According to PBEsol, quasi-harmonic to first order, at constant pressure, orthorhombic Sc<sub>2</sub>BN (Cmcm, #63) has a constant-pressure heat capacity at 300 K calculated with PBEsol of 77.6 J/(mol K).

Experiment gives MgS (Fm-3m) a linear thermal expansion coefficient of 14.6 10⁻⁶/K (cubic), a heat capacity of 45.6 J/(mol K) (298.15 K, evaluated compilation) and a standard entropy of 50.3 J/(mol K) (cubic, 298 K). At the DFT (PBEsol) level, rock-salt MgS (Fm-3m) shows a linear CTE α<sub>avg</sub> (300 K) of 14.92 ppm/K, an overall Grueneisen parameter (T = 300 K) of 1.646, an isobaric heat capacity C<sub>p</sub> at T = 300 K of 45.98 J/(mol K) and an entropy at 298.15 K of 50.30 J/(mol K).

According to DFT (PBEsol), cubic LaIn<sub>3</sub> (Pm-3m, #221) has a frequency of the lowest Γ-point optical mode (negative values denote imaginary frequencies) of 74.11 cm-1, a linear CTE α<sub>avg</sub> (300 K) of 16.83 ppm/K, an overall Grueneisen parameter (T = 300 K) of 1.877, an isobaric heat capacity C<sub>p</sub> at T = 300 K of 102.12 J/(mol K) and an entropy at 298.15 K of 187.12 J/(mol K).

When YB2 (P6/mmm) is measured, the linear thermal expansion coefficient is 9.4 10⁻⁶/K (in the basal plane, 300 to 900 K) and the linear thermal expansion coefficient is 8.5 10⁻⁶/K (along c, 300 to 900 K). According to PET-OMAD-S (machine-learned potential), AlB2-type yttrium diboride (YB2) has a frequency of the lowest Γ-point optical mode (negative values denote imaginary frequencies) of 349.3 cm-1, a linear CTE α<sub>avg</sub> (300 K) of 7.387 ppm/K, a basal-plane linear expansion coefficient α<sub>⊥</sub> at 300 K of 7.933 ppm/K, a CTE ∥ c at 300 K of 6.296 ppm/K, an overall Grueneisen parameter (T = 300 K) of 1.347 and an isobaric heat capacity C<sub>p</sub> at T = 300 K of 54.57 J/(mol K).

At the DFT (PBEsol) level, ScTi3N4 (Pm-3m) shows a linear CTE α<sub>avg</sub> (300 K) of 7.086 ppm/K, an overall Grueneisen parameter (T = 300 K) of 1.851, an isobaric heat capacity C<sub>p</sub> at T = 300 K of 149.76 J/(mol K) and an entropy at 298.15 K of 116.64 J/(mol K).

According to a learned potential, quasi-harmonic to first order, at constant pressure, on a structure that the potential relaxed and DFT didn't, hexagonal Ca<sub>2</sub>MgNi<sub>3</sub>N<sub>3</sub> (P-62m, #189) has a heat capacity at constant pressure at 300 K by a learned potential of 180.0 J/(mol K).

At the a learned potential, harmonic, at constant volume, on a structure that the potential relaxed and DFT didn't level, monoclinic La<sub>3</sub>(CN<sub>2</sub>)<sub>4</sub>I (P2<sub>1</sub>/m, #11) shows a harmonic phonon heat capacity at 298 K calculated with a machine-learned potential of 277 J/(mol K).

According to r²SCAN, harmonic, rhombohedral CaZnNF (R-3m, #166) (element: Zn) has a band-edge frequency ratio f<sub>upper</sub>/f<sub>lower</sub> of the first phononic bandgap calculated with r2SCAN (1 if no gap exists) of 1, a zero-point energy (ZPE) calculated with r2SCAN of 51.3 meV atom⁻¹, a vib. entropy (298 K, r2SCAN) of 91.6 J/(mol K), a C<sub>V</sub>(298 K) from r2SCAN harmonic phonons of 84.8 J/(mol K), a centroid of the Zn-projected phonon DOS calculated with r2SCAN of 168 cm-1 and a single-axis r.m.s. atomic displacement √⟨u²⟩ of Zn at T = 298 K (r2SCAN meta-GGA) of 0.083 angstrom.

At the a learned potential, quasi-harmonic to first order, at constant pressure, on a structure that the potential relaxed and DFT didn't level, orthorhombic LaBeC<sub>5</sub> (Amm2, #38) shows a heat capacity at constant pressure at 300 K by a learned potential of 91.0 J/(mol K).

According to r²SCAN, harmonic, KNa2B3O6 (C2/c) has a band-edge frequency ratio f<sub>upper</sub>/f<sub>lower</sub> of the first phononic bandgap calculated with r2SCAN (1 if no gap exists) of 1.25, a zero-point energy (ZPE) calculated with r2SCAN of 96.2 meV atom⁻¹ and a vib. entropy (298 K, r2SCAN) of 235 J/(mol K).

At the DFT (PBEsol) level, tetragonal Pb<sub>2</sub>SnSSe<sub>2</sub> (I4mm, #107) shows a frequency of the lowest Γ-point optical mode (negative values denote imaginary frequencies) of 27.61 cm-1, a linear CTE α<sub>avg</sub> (300 K) of 20.04 ppm/K, a basal-plane linear expansion coefficient α<sub>⊥</sub> at 300 K of 19.85 ppm/K, a CTE ∥ c at 300 K of 20.41 ppm/K, an overall Grueneisen parameter (T = 300 K) of 2.224 and an isobaric heat capacity C<sub>p</sub> at T = 300 K of 152.34 J/(mol K).

At the r²SCAN, harmonic, at constant volume level, orthorhombic TmRhO<sub>3</sub> (Pnma, #62) shows a C<sub>V</sub>(298 K) from r2SCAN harmonic phonons of 95.5 J/(mol K).